DFT results

Li$_{2}$SrSe$_{2}$ (P$\bar{3}$m1)
functional: DFT-r2SCAN
convex hull distance ΔE$_{hull}$: 12 meV per atom
energy of cohesion: 3.80 eV per atom
density: 3.71 g/cm3

Heusler LaCu$_{2}$In
functional: DFT-r2SCAN
Cu–In nearest-neighbor distance: 2.97 Å
La–Cu nearest-neighbor distance: 2.97 Å

AlO$_{0.75}$N$_{0.5}$ glass
functional: r2SCAN+rVV10
remark: a learned potential made the glass; this method failed its lab check; its conductivities tend to be low
Allen-Feldman thermal conductivity at 100 K: 0.574 W/(m·K)
Allen-Feldman thermal conductivity at 150 K: 0.934 W/(m·K)
Allen-Feldman thermal conductivity at 200 K: 1.21 W/(m·K)
Allen-Feldman thermal conductivity at 250 K: 1.42 W/(m·K)
Allen-Feldman thermal conductivity at 400 K: 1.76 W/(m·K)
Allen-Feldman thermal conductivity at 500 K: 1.87 W/(m·K)

YSc$_{5}$N$_{6}$ (C2/m)
functional: r2SCAN + spin-orbit coupling
remark: The undoped crystal's own electrons and holes change the coefficient by 10 μV/K or more up to 10¹⁹ per cm³ at 600 K and up to 10²⁰ at 900 K, and the second set's often at heavier doping and lower temperature too. Those values, of which some even have their sign reversed, hang on the gap, and on giving electrons and holes the same relaxation time. r2SCAN usually makes a gap too narrow. HSE06 gives these bands a gap of 0.94 eV
300 K thermoelectric power (TEP) without doping: -257 μV/K
600 K thermoelectric power (TEP) without doping: -138 μV/K
900 K thermoelectric power (TEP) without doping: -100 μV/K

Y$_{5}$TaRu$_{6}$ (Immm)
functional: DFT-r2SCAN
worst-axis ρ$_{0λ}$: 13.5 ×10⁻¹⁶ Ω m²

Be2SnGeP4 (I-42m)
functional: Boltzmann equation in r2SCAN
fractional contribution of intermode tunnelling to κ$_{ph}$ at room temperature from the phonon Boltzmann equation in r2SCAN: 0.26 %
κ$_{L}$,max/κ$_{L}$,min at room temperature (r2SCAN, BTE): 1.63
lattice thermal conductivity along the least conductive direction at room temperature (BTE, r2SCAN): 29.62 W/(m·K)
⟨Γ/ω⟩ (phonon BTE, r2SCAN, 300 K): 0.31 %
Tr(κ$_{L}$)/3 (r2SCAN, T = 300 K): 42.0 W/(m·K)

W$_{3}$Cu (Immm)
functional: MS-PBEl
calculated energy gap: 0.00 eV

C$_{10}$H$_{12}$O$_{2}$ (P$\bar{1}$)
functional: r2SCAN+rVV10
E$_{form}$: -0.06 eV per atom

YNi$_{2}$B$_{2}$C (I4/mmm)
functional: HSE06+D3
Debye temperature θ$_{D}$: 544 K
measured: Debye temperature = 490 K (calorimetric, specific heat)

Ag$_{3}$InS$_{3}$ (P2$_{1}$/c)
functional: DFT-r2SCAN
4d-projected electron count per Ag site in the occupied bands: 9.8
occupied Ag 4d band centre relative to the VBM: -3.44 eV
5s-projected electron count per In site in the occupied bands: 1.0
occupied In 5s band centre relative to the VBM: -6.54 eV
5p-projected electron count per In site in the occupied bands: 1.6
3p-projected electron count per S site in the occupied bands: 4.8

WAl2 (Cmcm), at 1.5 GPa
functional: DFT-PBEsol
electronic density of states near the Fermi level (within about 0.2 eV): 0.267 states/eV per atom

ZrI$_{2}$ (Pmn2$_{1}$), n-type conduction
functional: r2SCAN + spin-orbit coupling
remark: The undoped crystal's own electrons and holes change the coefficient by 10 μV/K or more up to 10¹⁸ per cm³ at 300 K, up to 10²⁰ at 600 K and up to 10²⁰ at 900 K, and the second set's often at heavier doping and lower temperature too. Those values hang on the gap, and on giving electrons and holes the same relaxation time. r2SCAN usually makes a gap too narrow. HSE06 gives these bands a gap of 0.65 eV
Seebeck coefficient S at room temperature and doping concentration 1e+18 cm⁻³: -519 μV/K
Seebeck coefficient S at room temperature and doping concentration 1e+19 cm⁻³: -447 μV/K
Seebeck coefficient S at room temperature and doping concentration 1e+20 cm⁻³: -252 μV/K
Seebeck coefficient S at room temperature and doping concentration 1e+21 cm⁻³: -84 μV/K

LiTlPtO$_{4}$ (Imma)
functional: r2SCAN shifted to the HSE06 gap
long-wavelength refractive index: 2.26
high-frequency relative permittivity: 5.10
n at 589 nm: 2.37
birefringence in the long-wavelength limit: 0.111
birefringence at 589 nm: 0.119
direct optical absorption onset E$_{onset}$ at 1 μm⁻¹: 3.31 eV

Si$_{0.62}$Al$_{0.38}$O$_{1.551}$N$_{0.172}$ glass
functional: r2SCAN+rVV10
remark: a learned potential made the glass
density: 2.69 g/cm3

MnCoRhGa (F$\bar{4}$3m)
functional: r2SCAN + spin-orbit coupling
Rh orbital moment for magnetization along [1 $\bar{1}$ 1]: -0.004 μB
Rh orbital moment for magnetization along [110]: -0.003 μB

Rb$_{5}$KBi$_{2}$ (P$\bar{6}$m2)
functional: r2SCAN+rVV10 shifted to the HSE06 gap
ordinary-ray index of refraction at a wavelength of 589 nm: 2.20
refractive index n in the crystallographic c direction at λ = 589 nm: 2.49